TiAs (P63/mmc) by r2SCAN → intensity reflection coefficient at 450 nm 44 %, intensity reflection coefficient at 550 nm 45 %, intensity reflection coefficient at 633 nm 48 %, intensity reflection coefficient at 650 nm 48 %
AlInBaF$_{6}$ (P3m1) by r2SCAN → minimum Al–F interatomic distance 1.81 Å, minimum In–F interatomic distance 2.68 Å, minimum Ba–F interatomic distance 2.77 Å
InCu$_{2}$PdSc$_{4}$ (R-3m) by r2SCAN → magnitude of e²qQ/h at the Cu site 0.355 MHz, highest pure quadrupole resonance frequency of copper 0.177 MHz, V$_{zz}$ at the In nucleus -3.15 ×10²¹ V/m², EFG asymmetry parameter η at the In site 0.00, magnitude of e²qQ/h at the In site 58.8 MHz, highest pure quadrupole resonance frequency of indium 9.79 MHz
Bi$_{2}$Ag$_{4}$O$_{5}$ (Pnna), (1 0 0) facet, O-terminated, with Ag beneath, from the bulk band edges by r2SCAN → surface EA 4.23 eV
dicobalt carbide (Pnnm), -2.25% biaxial strain in the (001) plane by WC (remark: without LO-TO splitting) → top zone-centre optical mode 742 cm^-1
Cu2WTe4 (I-42m) by r2SCAN+rVV10 → bulk modulus B$_{0}$ 26 GPa
GaRhMg$_{3}$ (Cmcm) by r2SCAN → V$_{zz}$ at the Rh nucleus 0.13 ×10²¹ V/m², EFG asymmetry parameter η at the Rh site 0.63, V$_{zz}$ at the Ga nucleus -13.8 ×10²¹ V/m², EFG asymmetry parameter η at the Ga site 0.12, magnitude of e²qQ/h at the Ga site 56.9 MHz, highest pure quadrupole resonance frequency of gallium 28.5 MHz
amorphous In64Sn18Zn13Si5 oxide by r2SCAN+rVV10 (remark: a learned potential made the glass; this method failed its lab check; its conductivities tend to be low) → κ$_{AF}$(300 K) 0.770 W/(m K), 300 K thermal diffusivity 0.309 mm²/s
tin(II) oxide (Pbcm) by r2SCAN+rVV10 → elastic stiffness C44 52.1 GPa, elastic stiffness C55 21.4 GPa, elastic stiffness C66 1.1 GPa
Bi$_{2}$Ca$_{2}$O$_{5}$ (P2$_{1}$/c) by r2SCAN → r2SCAN E$_{g}$ w/o SOC 2.35 eV
PbSi4C4Sn (P3m1) by r2SCAN → lowest optical-branch frequency at the BZ center (negative for an imaginary mode) 29.02 cm^-1
titanium(IV) oxide (P2$_{1}$/m) by r2SCAN → volume per atom 11.6 Å3/atom; vs observed: TiO2 (P42/mnm): volume = 10.41 Å³/atom (diffraction)
C$_{32}$H$_{22}$F$_{10}$N$_{2}$O$_{6}$ (P-1) by r2SCAN+rVV10 → occupation n_2p per C atom 2.5, centre of gravity of the occupied C 2p states with respect to the top of the valence band -5.06 eV, occupation n_1s per H atom 0.6, centre of gravity of the occupied H 1s states with respect to the top of the valence band -5.13 eV, occupation n_2p per O atom 4.6, centre of gravity of the occupied O 2p states with respect to the top of the valence band -4.08 eV
CuNi$_{2}$Co (P4/mmm), neutral cobalt vacancy, 32-atom cell, from the pure elements by r2SCAN → ΔE$_{f}$ 1.79 eV
Y$_{5}$SiTe$_{4}$ (I4/m) by r2SCAN+rVV10 → V$_{zz}$ at the Si nucleus 2.35 ×10²¹ V/m², EFG asymmetry parameter η at the Si site 0.00, V$_{zz}$ at the Te nucleus 3.83 ×10²¹ V/m², EFG asymmetry parameter η at the Te site 0.07
K2BaPtO4 (I-4m2) by BEEF-vdW → ΔE$_{f}$ -1.51 eV per atom
Li2AgReCl8 (P2/m) by r2SCAN+rVV10 → V$_{zz}$ at the Li nucleus 0.094 ×10²¹ V/m², EFG asymmetry parameter η at the Li site 0.08, magnitude of e²qQ/h at the Li site 0.091 MHz, highest pure quadrupole resonance frequency of lithium 0.046 MHz, V$_{zz}$ at the Ag nucleus 2.15 ×10²¹ V/m², EFG asymmetry parameter η at the Ag site 0.07
ZnTi3N2 (P63/mmc) by anisotropic Eliashberg theory in r2SCAN → anisotropic Eliashberg T$_{c}$ (r2SCAN, with any spin-orbit correction) 1.4 K
Pt$_{2}$NiSc (P4/mmm) by r2SCAN → magnitude of e²qQ/h at the Ni site 7.41 MHz, highest pure quadrupole resonance frequency of nickel 3.71 MHz
AlYBaTe$_{4}$ (P2$_{1}$/m) by r2SCAN+rVV10 → V$_{zz}$ at the Al nucleus 0.48 ×10²¹ V/m², EFG asymmetry parameter η at the Al site 0.29, magnitude of e²qQ/h at the Al site 1.71 MHz, highest pure quadrupole resonance frequency of aluminum 0.504 MHz
Nb$_{11}$Ta (Immm) by r2SCAN → volume per atom 18.0 Å3/atom
ammonium tetraborohydridoaluminate (Fddd) by r2SCAN+rVV10 → phonon cutoff frequency 3345 cm^-1, maximum ω$_{LO}$(Γ) 3345 cm^-1, arithmetic mean of the phonon frequencies 1214 cm^-1, Debye temperature Θ$_{D}$ based on the mean phonon frequency ⟨ω⟩ 2329 K, largest phonon band gap 687 cm^-1, zero-point energy correction 225.8 meV per atom
ZnRh$_{4}$Nb$_{5}$ (P4/mmm) by r2SCAN → average Bader charge of Nb 0.95 e, average Bader charge of Rh -1.04 e, average Bader charge of Zn -0.59 e
UY$_{6}$O$_{12}$ (R-3), valence-band holes by r2SCAN with spin–orbit coupling (remark: The holes are so heavy that they may hop rather than move in bands, which the calculation assumes) → thermoelectric power at room temperature and a carrier density of 1e+18 cm⁻³ 764 μV/K, thermoelectric power at room temperature and a carrier density of 1e+19 cm⁻³ 566 μV/K, thermoelectric power at room temperature and a carrier density of 1e+20 cm⁻³ 368 μV/K, thermoelectric power at room temperature and a carrier density of 1e+21 cm⁻³ 175 μV/K